{"formula": "WC-type NbN", "sg": "P-6m2, No. 187", "observed": "NbN (Fm-3m): plasma energy = 9.15 eV (film, Drude-Lorentz fit to a published dielectric function)", "xc": "AM05", "remark": "doubtful", "Drude plasma energy ħω_p along the c axis [eV]": 1.491}